DFT results

crystal, space group, system, theory, formation energy [eV per atom], experimental value
defect chalcopyrite HgAl2Se4, -, -, HSE, -0.83, -
ScRh3H2, "R3m, no. 160", -, r²SCAN, -0.49, -
RbSmPb, "Pnma, no. 62", -, r²SCAN, -0.40, -
Li4SrSb2, "P63/mmc, no. 194", -, r²SCAN, -0.89, -
Ba3Cu2Ag4Ge6, I4/mmm, -, r²SCAN, -0.34, -
SrMg2Pt2, I4/mmm, -, r²SCAN, -0.85, -
ScInN2, P4/nmm, -, MACE-MPA-0 (machine-learned potential), -0.81, -
HfMoWC2, "R3m, no. 160", -, GGA-PBEsol, -0.24, -
CaB2C2, "P4/mbm, no. 127", -, r²SCAN, -0.41, -
LaThTaO6, "P321, no. 150", -, r²SCAN, -3.67, -
Ta2O3(C2O4)2, "C2/m, no. 12", -, r²SCAN+rVV10, -1.89, -
Ca2MgPN, "Pmm2, no. 25", -, r²SCAN, -1.11, -
TlScSe2, "I4/mcm, no. 140", -, PET-OMAD-S (machine-learned potential), -1.07, -
cubic perovskite caesium cadmium bromide, "Pm-3m, no. 221", -, r²SCAN, -1.58, "CsCdBr3 (P63/mmc): formation enthalpy = -743 kJ/mol (powder, 298.1 K, solution calorimetry)"
Mg2Os3Si, P63/mmc, -, r²SCAN, -0.05, -
LiCaVO4, "Cmcm, no. 63", -, r²SCAN, -2.79, -
PrBS3, Pna21, -, GGA-PBE, -1.26, -
CaTi4O9, I-4, -, r²SCAN, -3.27, -
Ni2Mn3V3O12, "P1, no. 1", -, r²SCAN+rVV10, -2.19, -
UTaN2, "P63/mmc, no. 194", spin polarization neglected, r²SCAN, -1.30, -
NiMn2Cl6, "C2/m, no. 12", -, r²SCAN+U, -1.41, -
Gd2PuO6, "Immm, no. 71", -, r²SCAN, -3.31, -
CsAl3O5, C2/c, -, r²SCAN, -2.98, -
NiMn(SeO3)2, P21/c, -, r²SCAN+U, -1.25, -